Simulation summary

We ran r2SCAN+rVV10 on Se6TaTi2 in P-31m and found that its wavelength of the reflectance dip is 470 nm and its reflectance at the dip minimum is 23 %.
We ran r2SCAN+rVV10 on the ordered Mg0.75Hg0.25Te (100) surface in P-43m (outermost layer half a plane of Mg, subsurface 2 Te) and found that its occupied surface-state energy relative to the VBM is 0.51 eV and its direction-averaged surface stress (tensile positive) is -0.1 N/m.
When CdDy6O12Ti in Cm is calculated with r2SCAN meta-GGA (remark: 4f moments left out), the magnetization M is 0.00 μ_B/atom.
We ran r2SCAN meta-GGA on Al8Ti8Ta5Nb3O48 in P1 and found that its heat of formation is -3.19 eV per atom.
When Fd-3m Si(110) on P2/c Lu2WO6(001) is calculated with r2SCAN+rVV10, the interfacial work of separation is 2.03 J m-2, the shortest film–substrate distance is 1.67 Å and the interface dipole potential is 1.44 eV.
When Rb2AgCuBr4Cl2 in I4/mmm is calculated with r2SCAN+U+rVV10, the nearest-neighbour bond length d(Ag–Cl) is 2.42 Å, the nearest-neighbour bond length d(Cu–Br) is 2.43 Å and the nearest-neighbour bond length d(Rb–Br) is 3.64 Å.
We ran r2SCAN meta-GGA on InMg3Pt in C2/m and found that its width of the photon-energy range with hyperbolic dispersion is 0.00 eV and its average interband ε₂ between 800 and 2500 nm is 44.
When TlI2 in P21/c is calculated with DD-r2SCANH with spin-orbit coupling, the Eg^dir − Eg (DD-r2SCANH) is 0.27 eV.
When Mg4N12P6S in I-43m (for T = 600 K) is calculated with r2SCAN meta-GGA, the isotopically pure lattice thermal conductivity is 18 W/(m K), the ρc_v is 2.80 MJ/(m³ K), the heat-capacity-weighted anharmonic linewidth-to-frequency ratio in percent is 1.3 and the cubic-to-harmonic force ratio in percent at classical thermal displacements is 16.
When Al4Ca3Ga2 in C2/m is calculated with r2SCAN meta-GGA (remark: metallic, and in good metals electrons carry most of the heat), the K/μ is 1.31, the longitudinal acoustic velocity is 5.83 km s⁻¹, the speed of sound (transverse waves) is 3.58 km s⁻¹, the mean acoustic wave velocity is 3.95 km s⁻¹, the Debye temperature (ΘD) is 416 K and the κ_min is 0.90 W/(m K).
We ran HSE06 hybrid DFT on the Ta-P pair (Ta_W–P_Se) in 2H-Se2W and found that its total magnetic moment in charge state 0 is 0 Bohr magnetons, its total magnetic moment in charge state -1 is 1 Bohr magnetons and its total magnetic moment in charge state -2 is 0 Bohr magnetons.
We ran DFT-LDA on AuGeSc in F-43m (uniaxial strain ∥ [111]: +0.8%) and found that its average volume per atom is 19.4 A^3/atom. In the lab, unstrained AuGeSc (P63mc) shows a volume of 18.34 Å³/atom (diffraction).
We ran r2SCAN with spin–orbit coupling on AgV2Te4 in I41/amd and found that its magnetocrystalline anisotropy constant is -0.31 MJ/m³, its magneto-crystalline anisotropy energy E_MCA is -0.18 meV per magnetic atom and its magnetic polarization J (spin only) is 0.22 T.
We ran r2SCAN meta-GGA on AuNi3Si6 in R-3m and found that its plasma energy ħω_p is 5.26 eV, its √⟨v_F²⟩ is 9.89 ×10⁵ m/s, its ρλ is 17.8 ×10⁻¹⁶ Ω m², its minimum plasma frequency is 2.77 eV, its max. plasma freq. is 6.14 eV and its best-axis ρλ is 13.1 ×10⁻¹⁶ Ω m².
When RbLi2MnCl6 in P1 is calculated with r2SCAN+U+rVV10, the size of the Mn NMR quadrupolar coupling CQ is 13.8 MHz and the highest-frequency Mn NQR line is 4.15 MHz.
We ran r2SCAN+U on Na3CuFe2O6 in C2/m and found that its average volume per atom is 10.4 A^3/atom.
When Na2BaAs4 in C2/c is calculated with r2SCAN with spin–orbit coupling, the VB spin splitting is 0.00 meV, the valence-band spin-splitting coefficient α is 0.00 eV Å, the magnitude of the conduction-band spin splitting is 0.00 meV and the spin-splitting parameter α of the conduction band is 0.00 eV Å.
When the Hf3MgN (010) surface in Cmcm is calculated with r2SCAN meta-GGA, the workfunction is 3.53 eV.
We ran r2SCAN with HSE06 band edges on Tb on Ti's site in TiO2(B) in C2/m (site 4i at 0.1 0 0.21) (remark: 4f levels left out) and found that its transition level (+3/−1) above Ev is 1.05 eV and its transition level (+3/−1) below Ec is 3.33 eV.
When CrO6P2 in C2/c is calculated with r2SCAN+U, the average volume per atom is 15.0 A^3/atom.
When ScZr3 in Imm2 is calculated with r2SCAN meta-GGA, the width of the photon-energy range with hyperbolic dispersion is 0.00 eV and the average interband ε₂ between 800 and 2500 nm is 44.
When F6NiSi in R-3 is calculated with r2SCAN+U (remark: the magnetic order is undecided), the highest magnetic moment on any atom is 1.78 Bohr magnetons, the saturation magnetic polarisation Js is 0.27 T and the energy gain of the FM state over the most stable alternative spin configuration is 0.0 meV per magnetic atom.
When Br2Zr in P-1 is calculated with r2SCAN+rVV10 and HSE06, the high-frequency dielectric constant ε∞ is 5.99, the ionic part of the relative permittivity is 1.82, the index of refraction (n) is 2.45, the double refraction is 0.332, the sub-bandgap reflectance is 0.176 and the αe is 12.3 Å³ per formula unit.
When C15H16O4S in P-1 is calculated with r2SCAN+rVV10, the K/μ is 2.51, the longitudinal acoustic velocity is 3.49 km s⁻¹, the speed of sound (transverse waves) is 1.78 km s⁻¹, the mean acoustic wave velocity is 2.00 km s⁻¹, the Debye temperature (ΘD) is 283 K and the κ_min is 0.89 W/(m K).